Compound; Space group; Theory; Remark; Magnetization M [μB/atom]; expt.
CeRuPO; P4/nmm; r2SCAN meta-GGA; -; 0.18; saturation moment per atom 0.1075 μB (tetragonal ZrCuSiAs type, single crystal, along c, 2 K, SQUID magnetization)
NbVAu₁₀; C2/m; DFT (PBEsol); not the ground state; 0.15; -
rock-salt LaSb; Fm-3m; r2SCAN meta-GGA; -; 0.00; -
Sc₅MgSi; P2/m; r2SCAN meta-GGA; -; 0.00; -
MgZrCo; Cmcm; r2SCAN meta-GGA; -; 0.00; -
CoIr₂; I4/mmm; r2SCAN meta-GGA; -; 0.00; -
AgMnTiS₄; Imma; r2SCAN meta-GGA; -; 0.57; -
Ca₆RuGa₂; P-62m; r2SCAN meta-GGA; -; 0.03; -
NbVPd₄; C2/m; r2SCAN meta-GGA; -; 0.00; -
MnCr2O8; Pnnm; r²SCAN+U; -; 0.00; -
MnTi2S6; C2/m; r²SCAN+rVV10; -; 0.00; -
Sr₂O(CN₂); C2/c; r2SCAN meta-GGA; -; 0.00; -
BaGaN; C2/m; r²SCANh; -; 0.00; -
MgMnGe; P4/nmm; rev-vdW-DF2; -; 0.66; -
ilmenite CdSnO₃; R-3; HSE06 hybrid DFT; -; 0.00; -
Rb₃Y₂NpSe₆; C2/m; r²SCAN+rVV10; -; 0.00; -
Nd10SiO4(AsO4)9; I-4; r2SCAN meta-GGA; "4f moments left out; the magnetic order is undecided"; 0.02; -
Sc₁₅IrMo₈O₄₈; Fmm2; r2SCAN meta-GGA; -; 0.00; -
TiV₃Mn₆Fe₈Si₆; P-3m1; r2SCAN meta-GGA; -; 0.21; -
TiCo₂In; Fm-3m; WC; -; 0.26; -
CuTa₃O₈; P-1; r2SCAN meta-GGA; -; 0.00; -
Hf₃GaN; Pm-3m; r2SCAN meta-GGA; -; 0.00; -
AmClF; P4/nmm; r2SCAN meta-GGA; -; 0.00; -
Ru₃Ga; P4/mmm; r2SCAN meta-GGA; -; 0.00; -